Experiment gives unstrained SiS2 (I-42d) a volume of 21.34 Å³/atom (diffraction). At the HISS level, SiS2 in Pna21 (+0.75% biaxial strain in the (001) plane) shows a volume of 22.2 Å³/atom.
In the lab, KEuPdO3 (C2/m) shows a volume of 15.13 Å³/atom (294 K, diffraction). According to r2SCAN meta-GGA, KEuPdO3 in C2/m has a volume of 15.2 Å³/atom.